DFT results

r2SCAN+rVV10 run on Tl2MnGeTe4 in I-42m, at 300 K finished: lattice thermal conductivity = 0.37 W/(m K), isotopically pure lattice thermal conductivity = 0.37 W/(m K), lattice thermal conductivity in 100 nm grains = 0.33 W/(m K), lattice thermal diffusivity = 0.28 mm²/s, isochoric heat capacity = 1.30 MJ/(m³ K), heat capacity weighted anharmonic linewidth percent of frequency = 7.9
r²SCAN run on FePS in P21/c, at 600 K finished: lattice thermal conductivity = 29 W/(m K), isotopically pure lattice thermal conductivity = 30 W/(m K), lattice thermal conductivity in 100 nm grains = 21 W/(m K), lattice thermal diffusivity = 9.7 mm²/s, isochoric heat capacity = 3.01 MJ/(m³ K), heat capacity weighted anharmonic linewidth percent of frequency = 0.34
r2SCAN+rVV10 run on SnGe₃S₄ in Pm, #6, at T = 600 K finished: lattice thermal conductivity = 1.8 W/(m K), isotopically pure lattice thermal conductivity = 1.8 W/(m K), lattice thermal conductivity in 100 nm grains = 1.5 W/(m K), lattice thermal diffusivity = 0.96 mm²/s, isochoric heat capacity = 1.86 MJ/(m³ K), heat capacity weighted anharmonic linewidth percent of frequency = 3.5
r²SCAN run on BaSb₂O₆ in P3̄1m, #162, at T = 300 K finished: lattice thermal conductivity (a) = 10 W/(m K), lattice thermal conductivity (b) = 10 W/(m K), lattice thermal conductivity (c) = 4.0 W/(m K)
r2SCAN+U run on NiGaO₃ in P1̄, #2, at T = 300 K finished: lattice thermal conductivity = 14 W/(m K), isotopically pure lattice thermal conductivity = 14 W/(m K), lattice thermal conductivity in 100 nm grains = 8.1 W/(m K), lattice thermal diffusivity = 4.2 mm²/s, isochoric heat capacity = 3.24 MJ/(m³ K), heat capacity weighted anharmonic linewidth percent of frequency = 1.5
r²SCAN run on KCuGaF₆ in P2₁/c, #14, at T = 300 K finished: lattice thermal conductivity = 1.1 W/(m K), isotopically pure lattice thermal conductivity = 1.1 W/(m K), lattice thermal conductivity in 100 nm grains = 1.1 W/(m K), lattice thermal diffusivity = 0.43 mm²/s, isochoric heat capacity = 2.64 MJ/(m³ K), heat capacity weighted anharmonic linewidth percent of frequency = 6.9
r²SCAN run on Co₂Ge in Pnma, #62, at T = 600 K (remark: metallic, and in good metals electrons carry most of the heat; the lattice part leaves out scattering by electrons, so may be too high) finished: lattice thermal conductivity = 2.3 W/(m K), isotopically pure lattice thermal conductivity = 2.3 W/(m K), lattice thermal conductivity in 100 nm grains = 2.1 W/(m K), lattice thermal diffusivity = 0.64 mm²/s, isochoric heat capacity = 3.58 MJ/(m³ K), heat capacity weighted anharmonic linewidth percent of frequency = 4.4
r²SCAN run on CuMg₁₄AlO₁₆ in P4/mmm, #123, at T = 600 K finished: lattice thermal conductivity = 6.0 W/(m K), isotopically pure lattice thermal conductivity = 6.1 W/(m K), lattice thermal conductivity in 100 nm grains = 4.6 W/(m K), lattice thermal diffusivity = 1.5 mm²/s, isochoric heat capacity = 4.11 MJ/(m³ K), heat capacity weighted anharmonic linewidth percent of frequency = 4.8
r²SCAN run on Gd4Zr3O12 in P-1, at 600 K finished: lattice thermal conductivity = 3.2 W/(m K), isotopically pure lattice thermal conductivity = 3.2 W/(m K), lattice thermal conductivity in 100 nm grains = 2.5 W/(m K), lattice thermal diffusivity = 1.1 mm²/s, isochoric heat capacity = 2.84 MJ/(m³ K), heat capacity weighted anharmonic linewidth percent of frequency = 4.7
r²SCAN run on zircon-type ScAsO4 in I41/amd, at 300 K finished: lattice thermal conductivity (a) = 9.3 W/(m K), lattice thermal conductivity (b) = 9.3 W/(m K), lattice thermal conductivity (c) = 11 W/(m K)
r2SCAN+U run on Mg₂Mn(PO₄)₂ in P2₁/c, #14, at T = 600 K finished: lattice thermal conductivity (a) = 3.1 W/(m K), lattice thermal conductivity (b) = 2.5 W/(m K), lattice thermal conductivity (c) = 3.1 W/(m K)
r2SCAN+U run on Mn4Ta2O9 in P-3c1, at 600 K finished: lattice thermal conductivity = 2.3 W/(m K), isotopically pure lattice thermal conductivity = 2.3 W/(m K), lattice thermal conductivity in 100 nm grains = 2.0 W/(m K), lattice thermal diffusivity = 0.69 mm²/s, isochoric heat capacity = 3.30 MJ/(m³ K), heat capacity weighted anharmonic linewidth percent of frequency = 6.9
r²SCAN run on AuSiP in R3m, #160, at T = 300 K finished: lattice thermal conductivity = 24 W/(m K), isotopically pure lattice thermal conductivity = 25 W/(m K), lattice thermal conductivity in 100 nm grains = 14 W/(m K), lattice thermal diffusivity = 14 mm²/s, isochoric heat capacity = 1.73 MJ/(m³ K), heat capacity weighted anharmonic linewidth percent of frequency = 1.7
r²SCAN run on β-Si3N4 in P63/m, at 300 K finished: lattice thermal conductivity (a) = 140 W/(m K), lattice thermal conductivity (b) = 140 W/(m K), lattice thermal conductivity (c) = 330 W/(m K) [measured: thermal conductivity 69 W/(m K) (in the basal plane, 300 K), thermal conductivity 180 W/(m K) (β, along c, individual grain in sintered ceramic, thermoreflectance microscopy)]
r2SCAN+U run on CaLaCoNbO6 in Pc, at 300 K finished: lattice thermal conductivity = 2.9 W/(m K), isotopically pure lattice thermal conductivity = 2.9 W/(m K), lattice thermal conductivity in 100 nm grains = 2.2 W/(m K), lattice thermal diffusivity = 1.1 mm²/s, isochoric heat capacity = 2.69 MJ/(m³ K), heat capacity weighted anharmonic linewidth percent of frequency = 3.0
r²SCAN run on NaNbO2F2 in P21/c, at 300 K finished: lattice thermal conductivity = 2.2 W/(m K), isotopically pure lattice thermal conductivity = 2.2 W/(m K), lattice thermal conductivity in 100 nm grains = 2.0 W/(m K), lattice thermal diffusivity = 0.86 mm²/s, isochoric heat capacity = 2.53 MJ/(m³ K), heat capacity weighted anharmonic linewidth percent of frequency = 4.3